Simulation summary

Q: What does PBE+U give for Eu3 Fe4 Ge4 (space group Immm, no. 71)?
A: The V/N is 19.4 Å^3/atom.

Task: estimate the PBEsol result for Ag2CuIn3 (space group P3m1).
Answer: V/N 19.4 Å^3/atom

Q: What does r²SCAN+rVV10 give for C$_9$H$_{14}$N$_3$O$_{10}$S$_3$Sm (space group P$\bar{1}$, no. 2)?
A: The V/N is 10.2 Å^3/atom.

Task: estimate the PET-OMat-S+D3(BJ) (machine-learned potential) result for PbBeZn2S4 (space group P3m1).
Answer: V/N 20.6 Å^3/atom

Task: estimate the r2SCAN result for Gd1 Tl3 (space group Pm$\bar{3}$m, no. 221).
Answer: V/N 26.8 Å^3/atom
Experimentally, it has a volume of 25.79 Å³/atom (diffraction).

Task: estimate the r2SCAN result for Ca2 Ir1 O6 Ru1 (space group C2/m, no. 12).
Answer: V/N 11.2 Å^3/atom

Q: What does HSE06 give for TaWSi2C4 (space group P3m1)?
A: The V/N is 11.8 Å^3/atom.

Q: What does vdW-DF3-opt2 give for β-Al2TiO5 (space group Cmcm) (-2% uniaxial strain along [001])?
A: The V/N is 10.2 Å^3/atom.

Q: What does r²SCAN+rVV10 give for F6 I1 Sb1 Se6 (space group P2/c, no. 13)?
A: The V/N is 22.9 Å^3/atom.
When it is measured, the volume is 23.41 Å³/atom (diffraction).

Task: estimate the LDA result for Al1 B1 N1 P1 (space group P3m1, no. 156) (at 20 gigapascals).
Answer: V/N 10.2 Å^3/atom

Q: What does PBEsol give for ordered Mg$_{0.5}$Hg$_{0.5}$GeAs$_2$ (space group I$\bar{4}$, no. 82)?
A: The V/N is 24.9 Å^3/atom.

Task: estimate the r²SCAN+rVV10 result for Sc3 Te6 Y1 (space group Pm, no. 6).
Answer: V/N 31.3 Å^3/atom

Q: What does PBEsol give for Zr2PdNi3In2 (space group P-4m2)?
A: The V/N is 15.7 Å^3/atom.

Q: What does r2SCAN give for ordered Hg$_{0.25}$Mg$_{0.75}$O (space group P$\bar{4}$m2, no. 115)?
A: The V/N is 13.1 Å^3/atom.

Task: estimate the PBEsol result for InSnBi (space group F-43m).
Answer: V/N 32.4 Å^3/atom

Task: estimate the r2SCAN result for F6 Hg1 Rb1 Zn1 (space group C2/m, no. 12).
Answer: V/N 17.2 Å^3/atom

Task: estimate the r²SCAN+rVV10 result for O1 Te1 (space group P2$_1$, no. 4).
Answer: V/N 20.9 Å^3/atom

Q: What does r²SCAN+rVV10 give for Li1 Sc1 Sr1 Te3 (space group P2$_1$/m, no. 11)?
A: The V/N is 29.1 Å^3/atom.

Q: What does PBEsol give for ordered Ba$_{0.5}$Ca$_{0.5}$Cu$_4$As$_2$ (space group C2/m, no. 12)?
A: The V/N is 16.8 Å^3/atom.

Task: estimate the r2SCAN result for LiMgPdSn-type MnFeCoGe.
Answer: V/N 11.4 Å^3/atom

Task: estimate the HSE06 result for Bi1 Ca1 Sn2 (space group P4/mmm, no. 123).
Answer: V/N 28.3 Å^3/atom

Q: What does r2SCAN give for Ba6 Fe8 S15 (space group I4/m, no. 87)?
A: The V/N is 23.4 Å^3/atom.
As measured, it has a volume of 23.01 Å³/atom (diffraction).

Task: estimate the r2SCAN result for LiCuS2 (space group Pnnm).
Answer: V/N 16.6 Å^3/atom

Q: What does r2SCAN give for Hf4 Ni2 O1 (space group Fd$\bar{3}$m, no. 227)?
A: The V/N is 15.6 Å^3/atom.

Q: What does r2SCAN give for Al8 Ir1 La2 (space group P4/mmm, no. 123)?
A: The V/N is 20.3 Å^3/atom.

Task: estimate the PET-OMat-S (machine-learned potential) result for In1 K1 Mo1 O8 W1 (space group P3m1, no. 156).
Answer: V/N 18.9 Å^3/atom

Q: What does r2SCAN give for Rh2Ir (space group Immm)?
A: The V/N is 13.9 Å^3/atom.

Q: What does PBEsol give for C1 N2 Nb4 (space group I4/mmm, no. 139)?
A: The V/N is 11.9 Å^3/atom.

Q: What does r²SCAN+rVV10 give for C$_{16}$H$_{20}$N$_2$O (space group C2, no. 5)?
A: The V/N is 8.9 Å^3/atom.

Task: estimate the PET-OMAD-S (machine-learned potential) result for chalcopyrite ZnSiN$_2$.
Answer: V/N 10.2 Å^3/atom

Q: What does r2SCAN give for As1 Ta1 Te1 (space group Immm, no. 71)?
A: The V/N is 21.2 Å^3/atom.

Q: What does r²SCAN+U give for Co1 Na1 O4 P1 (space group P2$_1$/c, no. 14)?
A: The V/N is 13.8 Å^3/atom.
Measurements on Co1 Na1 O4 P1 (P21/c) find a volume of 13.75 Å³/atom (150 K, diffraction).